{"compound": "Nb2WB2", "space_group": "P4/mbm", "method": "r2SCAN meta-GGA", "states at the Fermi level [per eV per atom]": 0.25}
{"compound": "InYO3", "space_group": "Pnma, No. 62", "system": "-1.6% biaxial strain in the (010) plane", "method": "r2SCAN+D3(BJ)", "volume [Å³ per atom]": 12.7, "measured": "unstrained InYO3 (P63cm): volume = 13.86 Å³/atom (diffraction)"}
{"compound": "pyrochlore Ta2Ca2O7", "system": "at 7.5 GPa", "method": "DFT (PBEsol)", "remark": "doubtful: two programs disagree under PBEsol", "static permittivity": 49.0, "measured": "Ta2Ca2O7 (monoclinic weberite polytype) at ambient pressure: static permittivity = 22.6 (ceramic, microwave frequency, corrected for porosity)"}
{"compound": "Ac2PH2Br", "space_group": "P-3m1, No. 164", "method": "r2SCAN meta-GGA", "electron density of states mass [m_e]": 0.40, "effective density of conduction states at 300 K [per cm³]": 6.4e+18, "distance to the next conduction band [eV]": 0.78, "hole mass [m_e]": 0.56, "hole density of states mass [m_e]": 1.1, "effective density of valence states at 300 K [per cm³]": 3.1e+19}
{"compound": "RuSc3B7", "space_group": "Cmcm, No. 63", "method": "r2SCAN meta-GGA", "bulk modulus [GPa]": 204}
{"compound": "CuLu2RbSe3S", "space_group": "Cmcm, No. 63", "method": "r2SCAN meta-GGA", "energy above hull [meV/atom]": 2, "cohesive energy [eV/atom]": 4.69, "density [g/cm³]": 6.51}
{"compound": "AuYSrS3", "space_group": "Cmcm, No. 63", "method": "WC", "remark": "doubtful: it includes the strain energy of another functional's geometry", "energy relative to the P21/m structure [meV/atom]": -3.71}
{"compound": "RhMnSrO6", "space_group": "P312, No. 149", "system": "at 600 K", "method": "r2SCAN meta-GGA", "lattice thermal conductivity [W/(m K)]": 3.2, "isotopically pure lattice thermal conductivity [W/(m K)]": 3.2, "lattice thermal conductivity in 100 nm grains [W/(m K)]": 2.8, "lattice thermal diffusivity [mm²/s]": 1.1, "isochoric heat capacity [MJ/(m³ K)]": 2.92, "heat capacity weighted anharmonic linewidth percent of frequency": 3.1}
{"compound": "AlGaHgTeS2Se", "space_group": "P1, No. 1", "method": "SevenNet-l3i5+D3(BJ) (machine-learned potential)", "energy of formation [eV per atom]": -0.60}
{"compound": "Heusler ScCu2In", "space_group": "Fm-3m", "method": "HSE12s", "lowest optical phonon at the zone centre (negative if imaginary) [cm⁻¹]": 120.0}
{"compound": "YbI2", "space_group": "Pnnm, No. 58", "system": "+5.4% shear strain between [001] and [100]", "method": "EV93", "remark": "4f levels left out", "median energy of the optical transitions [eV]": 7.274}
{"compound": "TiSrO3", "space_group": "P2_1/m, No. 11", "system": "at 600 K", "method": "r2SCAN meta-GGA", "cubic forces at classical thermal displacements percent of harmonic": 21, "four phonon percent of heat carrying phonons scattering": 22, "tunnelling percent of conductivity": 16}